* Cd3ZnSTeSe2 in Amm2: DFT-HSE06 atomic volume 28 Å³ per atom
* Li₃Nb₆O₁₁ in P3̄m1: DFT-r2SCAN atomic volume 12 Å³ per atom
* HgCd₅S₃Se₃ in P3m1: BEEF-vdW heat of formation -0.5 eV/atom
* EuMg₃Ge₃ in Cmcm: DFT-r2SCAN N(EF) 0.18 per eV per atom
* Mn3Sn in P63/mmc: LAK lattice parameter a 5.944 Å, unit-cell edge length c 4.699 Å [experiment: a = 5.665, c = 4.533 Å (Ni3Sn (D0_19) type, Mn-saturated at 490-640 C, X-ray diffraction)]
* NbI2Cl2 in Immm, temperature: 300: Boltzmann equation in the hybrid HSE06+D3 orientationally averaged κph at room temperature from the BTE with HSE06 force constants 2.19 W m-1 K-1, κL along the lowest-κ direction at room temperature (HSE06, BTE) 1.00 W m-1 K-1, κph anisotropy ratio (max/min, 300 K, HSE06-BTE) 4.35, mean relative phonon linewidth at room temperature (BTE, HSE06) 1.72 %, relative coherence contribution to the lattice thermal conductivity at room temperature (BTE, HSE06) 3.76 %
* Sr₂Ag₁₂Al₅ in R3̄m: DFT-r2SCAN atomic volume 19 Å³ per atom
* Na4LaY3Te8 in R-3m: r²SCAN+rVV10 main component Vzz of the EFG tensor at La 0.85 ×10²¹ V/m², quadrupole asymmetry parameter for lanthanum 0.00, magnitude of the La quadrupole coupling constant 4.25 MHz, La NQR frequency ν_NQR (highest line) 0.910 MHz, main component Vzz of the EFG tensor at Y -0.48 ×10²¹ V/m², quadrupole asymmetry parameter for yttrium 0.53
* CuAlGeS₄ in I4̄, missing S atom (VS), defect formation energy minimized over growth conditions: r²SCAN with HSE06 band edges formation energy with the Fermi level at midgap 1.86 eV
* barium molybdate(VI) (BaMoO₄) in Pnma: r²SCAN with spin–orbit coupling VB spin splitting 0.00 meV, coefficient α of the SOC-induced valence-band spin splitting 0.00 eV Å, spin splitting ΔCB 0.00 meV, spin-splitting coefficient α for conduction electrons 0.00 eV Å
* titanium dodecaberyllide (TiBe₁₂) in I4/mmm: DFT-r2SCAN effective isotropic shear modulus μ 144 GPa, Young's modulus (isotropic average) 315 GPa, polycrystalline Poisson's ratio ν 0.0927, second-order elastic constant C11 370 GPa, second-order elastic constant C12 -5.8 GPa, second-order elastic constant C13 31.3 GPa [experiment: shear modulus = 128 GPa (D2b), Young's modulus = 294.9 GPa (polycrystal, nanoindentation), Poisson's ratio = 0.099 (D2b)]
* tetragonal ZrO₂(101) on a hexagonal MoTe₂(0001) substrate: r²SCAN+rVV10 with HSE06 band edges ΔEv (ZrO₂ relative to MoTe₂) -2.77 eV, ΔEc (ZrO₂ relative to MoTe₂) 1.71 eV
* Ta₂O₅-Nb₂O₅-HfO₂ glass (molar ratio 50.9:24.6:24.6): r²SCAN+rVV10 (remark: a learned potential made the glass) mass density (ρ) 6.700 g/cm^3, Young's modulus 87.247 GPa, mean cation coordination number 5.622, bond length averaged over all bonds 1.971 Å, ΔEf -3.047 eV/atom
* manganese aluminium boride MAB phase in Cmmm, (100) plane strained biaxially by -2.4%: DFT-PBEsol average DOS within approximately ±0.2 eV of the Fermi level 0.557 states/eV per atom, electron spin polarization in an energy window around EF 11.33 %, largest single-site spin moment (m_max) 0.267 μ_B, strain energy 15.66 meV/atom, average in-plane stress (σxx + σyy)/2 (tensile > 0) -12.38 GPa [experiment: unstrained Mn2AlB2 (Cmmm): ordered moment = 0.71 μB (for Mn, 1.6 K, neutron powder diffraction)]
* CaV(PO₄)₂ in C2/m: r²SCAN+U n(V 3d) per atom summed over filled states 2.9, occupied V 3d band center relative to the valence band maximum -3.33 eV, n(P 3p) per atom summed over filled states 1.0, occupied P 3p band center relative to the valence band maximum -5.58 eV, n(O 2p) per atom summed over filled states 5.0, occupied O 2p band center relative to the valence band maximum -3.40 eV
* (0 1 1) C₅H₆O₆U surface in P2₁/c, O-terminated, with a half layer of O and H beneath, from the bulk band edges: r²SCAN+rVV10 E_vac − E_CBM 5.0 eV
* α-aluminum(III) oxide, C incorporated on the Al sublattice (CAl): DFT-HSE06 (remark: the host may rearrange around C_Al(-3); shallow levels aren't counted) most negative stable charge state -3 e
* Ba₂YAlS₅ in Cmc2₁: r²SCAN+rVV10 (remark: without LO-TO splitting) ω_max(Γ) 503 cm^-1
* Cd₂TiNbO₆ in R3̄: DFT-r2SCAN heat of formation -2.4 eV/atom
* Zr₂Pt₂AlBi in I4̄2d, T = 600 K: DFT-r2SCAN lattice thermal conductivity 4.8 W m-1 K-1, isotopically pure lattice thermal conductivity 4.8 W m-1 K-1, phonon thermal conductivity for a grain size of 100 nm 2.8 W m-1 K-1, lattice thermal diffusivity αL 2.5 mm²/s, CV/V 1.90 MJ/(m³ K), anharmonic phonon line width in % of frequency (heat-capacity-weighted average) 1.4
* Y₂IrSn₄ in Amm2: DFT-r2SCAN average Bader volume of Y 17.6 Å3, average Bader volume of Ir 26.4 Å3, average Bader volume of Sn 28.1 Å3
* Ba₃CrN₃ in P6₃/m, hole transport: HSE06 with spin–orbit coupling 300 K Seebeck coefficient when doped to 1e+18 carriers per cubic centimeter -13 uV/K, 300 K Seebeck coefficient when doped to 1e+19 carriers per cubic centimeter -13 uV/K, 300 K Seebeck coefficient when doped to 1e+20 carriers per cubic centimeter -8 uV/K, 300 K Seebeck coefficient when doped to 1e+21 carriers per cubic centimeter -10 uV/K
* Sc3O in P6322, neutral C interstitial, 24-atom cell, O-rich: DFT-PBEsol formation enthalpy -1.3 eV
* LaRu₂Si₂N in I4/mmm: DFT-r2SCAN average Bader volume of La 21.1 Å3, average Bader volume of Ru 20.6 Å3, average Bader volume of Si 9.0 Å3, average Bader volume of N 15.8 Å3